Reported measurements

composition	unit cell volume (lab-measured) [Å³]
YbH2 (Pnma, Z = 4, diffraction)	142